Computed values

compound, symmetry, theory, result, experiment
BaCaPt2Ga4, No. 38, r2SCAN, width of hyperbolic range 0.00 eV; mean interband ε2 from 800 to 2500 nm 33, -
LaRh2Ge2, No. 129, r2SCAN, shear modulus 49.1 GPa; Young's modulus 132 GPa; Poisson ratio 0.34; density 8.75 g/cm³; hydrostatic bulk modulus 140 GPa; universal anisotropy index 0.13, -
Fe2Pt8Al, No. 12, r2SCAN, site moments (Fe) 3.42 μB, -
NaTl2PuF6, No. 12, r2SCAN, energy above hull 58 meV/atom; cohesive energy 4.34 eV/atom; density 7.30 g/cm³; formation energy with spin-orbit coupling -2.911 eV/atom, -
Ba3GaO5, I4/mcm, HSE06, sizes of the largest moments within atomic spheres (O) 0.84 μB, -
Mn3Co4Al, No. 139, r2SCAN, net moment 1.50 μB per atom, -
Cr4Ga2CN, No. 164, r2SCAN, nearest neighbours (Cr–C) 2.02 Å; nearest neighbours (Cr–N) 2.03 Å; nearest neighbours (Cr–Ga) 2.65 Å, -
SrLa2PbO6, No. 148, r2SCAN, elastic constant C13 35.91 GPa; elastic constant C33 117.0 GPa; elastic constant C44 33.52 GPa; Poisson's ratio (Hill average) 0.284; longitudinal speed of sound in a polycrystal 4.640 km/s; transverse speed of sound in a polycrystal 2.550 km/s, -
RuRhAl2, P4/mmm, BEEF-vdW, lowest optical phonon at the zone centre (negative if imaginary) 148.2 cm⁻¹, -
ZrNbPt4, No. 12, r2SCAN, field gradient Vzz (Zr) -1.46 ×10²¹ V/m²; field gradient's asymmetry (Zr) 0.44; quadrupole coupling size (Zr) 6.23 MHz; highest NQR line (Zr) 1.80 MHz; field gradient Vzz (Nb) 1.50 ×10²¹ V/m²; field gradient's asymmetry (Nb) 0.54, -
CaTcO3, Pnma, r2SCAN, volume 11.6 Å³ per atom, "volume 11.53 Å³/atom (4 K, diffraction)"
Ti2NbGe, No. 11, HSE06, volume 16.2 Å³ per atom, -